DFT results

When coesite (SiO2) (C2/c) is calculated with PBEsol, the average volume per atom is 11.6 Å³/atom. As measured, it has a volume of 11.38 Å³/atom (diffraction).
When MgBe₂H₆ (Ibam, No. 72) is calculated with r²SCAN shifted to the HSE06 gap, the n_∞ is 1.68, the electronic part of the relative permittivity (ε_el) is 2.83, the optical constant n at 589 nm is 1.71, the optical anisotropy Δn in the long-wavelength limit is 0.035, the birefringence at 589 nm is 0.039 and the V-number is 34.
When holes in TiO₂(B) (C2/m, No. 12) is calculated with HSE06 + spin-orbit coupling (remark: The holes are so heavy that they may hop rather than move in bands, which the calculation assumes), the Seebeck coefficient α for a doping density of 1e+18/cm³ at 300 K is 756 μV K⁻¹, the Seebeck coefficient α for a doping density of 1e+19/cm³ at 300 K is 558 μV K⁻¹, the Seebeck coefficient α for a doping density of 1e+20/cm³ at 300 K is 361 μV K⁻¹ and the Seebeck coefficient α for a doping density of 1e+21/cm³ at 300 K is 179 μV K⁻¹.
We ran r²SCAN on LaMoN₃ (R3c, No. 161) (at 600 kelvin) and found that its wavenumber below which modes carry 50% of the heat in a polycrystal with 100 nm grains is 79 cm^-1 and its wavenumber below which modes carry 90% of the heat in a polycrystal with 100 nm grains is 399 cm^-1.
We ran r²SCAN on DyRuB₂ (Pnma, No. 62) and found that its compression modulus is 196 GPa.
When V2InO6 (C2/m) is calculated with optPBE-vdW, the mean density of states in a window of roughly ±0.2 eV centred on E_F is 0.333 states/eV per atom, the spin polarisation of the electronic states near the Fermi level is 95.54 % and the highest spin moment of any atom is 0.500 Bohr magnetons.
We ran r²SCAN on Ti2GeO6 (Ibam) and found that its hole effective mass along the c axis is 4.2 m0, its hole effective mass along the b axis is 4.3 m0 and its m_h* along a is 17 m0.
We ran r²SCAN on Ba₃Si₆O₉N₄ (P3, No. 143) (at 300 kelvin) and found that its frequency ω at which the normalized cumulative κ_L reaches 50% is 48 cm^-1 and its frequency ω at which the normalized cumulative κ_L reaches 90% is 322 cm^-1.
When Ru₂VGe (P4/mmm, No. 123) is calculated with r²SCAN, the 4d orbital population per Ru atom (occupied states) is 7.4, the occupied Ru 4d band center relative to the Fermi level is -3.24 eV, the 3d orbital population per V atom (occupied states) is 3.7, the occupied V 3d band center relative to the Fermi level is -2.54 eV, the 4s orbital population per Ge atom (occupied states) is 1.3 and the occupied Ge 4s band center relative to the Fermi level is -10.38 eV.
When Ti5Ta2Al2 (C2/m) is calculated with r²SCAN, the ⟨q_Bader⟩(Ti) is 0.72 e, the ⟨q_Bader⟩(Ta) is -1.04 e and the ⟨q_Bader⟩(Al) is -0.76 e.
When TiZn2Ga (P4/mmm) is calculated with r²SCAN, the partial DOS of Ti 3d states at E_F per eV and Ti atom is 1.02, the partial DOS of Zn 3d states at E_F per eV and Zn atom is 0.011, the partial DOS of Ga 4s states at E_F per eV and Ga atom is 0.004 and the partial DOS of Ga 4p states at E_F per eV and Ga atom is 0.13.
When BaScV₂O₈ (P-3m1, No. 164) is calculated with r²SCAN, the local magnetic moment on V is -0.06 Bohr magnetons.
When ScCuGe (P-62m, No. 189) is calculated with r²SCAN, the electron-phonon coupling strength is 0.11, the proportion of the total e-ph coupling strength λ carried by the three lowest-lying branches is 17 %, the T_c is 0.00 K, the anisotropic superconducting transition temperature is 0.00 K, the Sommerfeld constant γ including the electron-phonon factor (1 + λ) is 1.2 mJ/(K² mol of formula units) and the N_↑(E_F) + N_↓(E_F) is 0.15 per eV per atom.
When YFe₃Ga₂ (P6/mmm, No. 191) is calculated with r²SCAN, the ⟨q_Bader⟩(Y) is 1.63 e, the ⟨q_Bader⟩(Fe) is -0.24 e and the ⟨q_Bader⟩(Ga) is -0.46 e.
We ran r²SCAN on Mg₂Pd₂Al (Immm, No. 71) and found that its first-shell Al bond distance (max.) is 2.463 Å.
We ran r²SCAN+rVV10 on Ti2Te3 (R-3m) and found that its net magnetization is 0.40 μB per atom.